Computed values

cubic ruthenium ditelluride (RuTe2) was studied in DFT-r2SCAN, where its lowest q = 0 optical phonon frequency ν_opt (minus sign if imaginary) equals 104.8 cm^-1, its mean coefficient of linear thermal expansion at T = 300 K equals 7.587 10⁻⁶/K, its thermodynamic Grüneisen parameter γth at 300 K equals 1.556, its constant-pressure heat capacity at 300 K equals 71.64 J/(mol K) and its entropy at 298.15 K equals 97.74 J/(mol K). In experiments on it, the heat capacity is 72.42 J/(mol K) (powder, 298.15 K, adiabatic calorimetry) and the standard entropy is 94.95 J/(mol K) (powder, 298.15 K, adiabatic calorimetry). Within DFT-r2SCAN, Ag2AlGaO4 in P-3m1 is found to have a molar heat capacity at constant volume at 50 K of 26.4 J/(mol K), a molar heat capacity at constant volume at 100 K of 62.4 J/(mol K), a molar heat capacity at constant volume at 200 K of 119.2 J/(mol K), a molar heat capacity at constant volume at 298 K of 152.0 J/(mol K), a molar heat capacity at constant volume at 600 K of 184.8 J/(mol K) and a molar heat capacity at constant volume at 1000 K of 194.4 J/(mol K). CoRh2Sc5 in Pbam was studied in DFT-r2SCAN, where its energy above the convex hull equals 38 meV atom⁻¹, its cohesive energy per atom equals 5.06 eV/atom, its DOS(EF) equals 0.42 per eV per atom, its bare Sommerfeld coefficient equals 7.84 mJ/(mol K²) and its crystallographic density Dx equals 5.64 g/cm³. Within PET-OMAD-S (machine-learned potential), In2Lu6O in Fm-3m is found to have a lowest q = 0 optical phonon frequency ν_opt (minus sign if imaginary) of 40.78 cm^-1, a mean coefficient of linear thermal expansion at T = 300 K of 13.82 10⁻⁶/K, a thermodynamic Grüneisen parameter γth at 300 K of 1.631, a constant-pressure heat capacity at 300 K of 222.12 J/(mol K) and an entropy at 298.15 K of 399.87 J/(mol K). GaNi4SbZr2 in P-3m1 ([1-100] axis strained uniaxially by -1%) was studied in PBEsol+DMFT, where its Sommerfeld coefficient equals 11.992 mJ/(mol K²). Within DFT-r2SCAN, Y3Zr in P-6m2 is found to have an energy above the convex hull of 78 meV atom⁻¹, a cohesive energy per atom of 4.44 eV/atom, a DOS(EF) of 0.77 per eV per atom, a bare Sommerfeld coefficient of 7.24 mJ/(mol K²) and a crystallographic density Dx of 4.86 g/cm³. Within r²SCAN+rVV10, Ge20As40Te40 glass (at.%) (remark: a learned potential made the glass) is found to have a S_vib at T = 300 K of 5.18 k_B per atom and a ZPE of 24.0 meV atom⁻¹. Within DFT-PBEsol, C3N6Sc2 in C2/m is found to have a lowest q = 0 optical phonon frequency ν_opt (minus sign if imaginary) of 157.4 cm^-1, a ⟨ε∞⟩ of 5.902, a mean coefficient of linear thermal expansion at T = 300 K of 9.995 10⁻⁶/K, a thermodynamic Grüneisen parameter γth at 300 K of 1.325, a constant-pressure heat capacity at 300 K of 178.6 J/(mol K) and an entropy at 298.15 K of 160.5 J/(mol K).